Simulation summary

Formula  Space group  Functional  Result  experimental value
orthorhombic CrSeI  No. 63  HSE06  calculated direct band gap 1.00 eV  -
triclinic Li2Ba6Pb3(P4O13)2(P2O7)2  No. 2  HSE06  calculated direct band gap 5.54 eV; calculated band gap with SOC 5.03 eV; calculated direct gap E_g,dir with spin-orbit coupling included 5.07 eV  -
AgAuSiSe3  Cc  HSE06  calculated direct band gap 2.56 eV  -
trigonal NaMg2CoH8  No. 164  HSE06  calculated direct band gap 3.86 eV; calculated band gap with SOC 3.04 eV  -
Cr2Se9  C2/c  r2SCAN+rVV10  calculated direct band gap 0.66 eV  -
orthorhombic RbTlSe3  No. 36  r2SCAN+rVV10  calculated direct band gap 0.79 eV; calculated band gap with SOC 0.77 eV  -
tetragonal RbSr2Ta3O10  No. 123  HSE06  calculated direct band gap 3.92 eV; calculated band gap with SOC 3.53 eV; calculated direct gap E_g,dir with spin-orbit coupling included 3.84 eV  -
triclinic KAg2ReBr8  No. 2  HSE06  calculated direct band gap 0.54 eV  -
monoclinic LiZnGaSi3S3  No. 10  HSE06  calculated direct band gap 1.13 eV  -
triclinic C10H12CdN4O4  No. 2  HSE06  calculated direct band gap 4.93 eV; calculated band gap with SOC 4.93 eV  -
monoclinic Pt(HF2)F4  No. 12  HSE06  calculated direct band gap 2.09 eV  -
KLaHf2Te2O12  P-3  HSE06  calculated direct band gap 5.06 eV  -
beta-MnS  F-43m  HSE06  calculated direct band gap 3.51 eV; calculated density 3.26 g/cc; energy above the lowest-energy combination of other phases -150 meV atom⁻¹  density 3.3 g/cm³ (β, cubic, 298 K)
orthorhombic Y2Se2S  No. 63  HSE06  calculated direct band gap 1.82 eV; calculated band gap with SOC 1.27 eV  -
monoclinic copper zinc silicon selenide (Cu2ZnSiSe4)  No. 7  HSE06  calculated direct band gap 2.05 eV; calculated band gap with SOC 1.98 eV; calculated density 5.16 g/cc; energy above the lowest-energy combination of other phases -18 meV atom⁻¹  band gap 2.22 eV (wurtz-kesterite, direct); Cu2ZnSiSe4 (orthorhombic, Pmn21): density 5.22 g/cm³
CuMnO3F  Imma  HSE06  calculated direct band gap 1.19 eV  -
calcite-type strontium carbonate  -  HSE06  calculated direct band gap 6.69 eV; calculated band gap with SOC 6.56 eV  -
monoclinic lanthanum diphosphide (LaP2)  No. 9  r2SCANh  calculated direct band gap 1.41 eV; calculated density 4.79 g/cc; energy above the lowest-energy combination of other phases -9 meV atom⁻¹  density 4.86 g/cm³ (high-temperature LaAs2 type, single crystal)
orthorhombic SrGeOSe2  No. 19  HSE06  calculated direct band gap 3.44 eV; calculated band gap with SOC 3.39 eV  band gap 3.16 eV (UV-vis diffuse reflectance), band gap 3.16 eV (orthorhombic)
monoclinic RbCuScCl6  No. 5  HSE06  calculated direct band gap 3.17 eV  -
calcite-type gallium borate  -  PBE  calculated direct band gap 3.81 eV  -
orthorhombic BaCr2S4  No. 59  HSE06  calculated direct band gap 2.48 eV  -
monoclinic Ba2SnSbAs  No. 11  HSE06  calculated direct band gap 0.80 eV; calculated band gap with SOC 0.27 eV; calculated direct gap E_g,dir with spin-orbit coupling included 0.76 eV  -
CeAsO3  P21/m  HSE06  calculated direct band gap 3.53 eV  -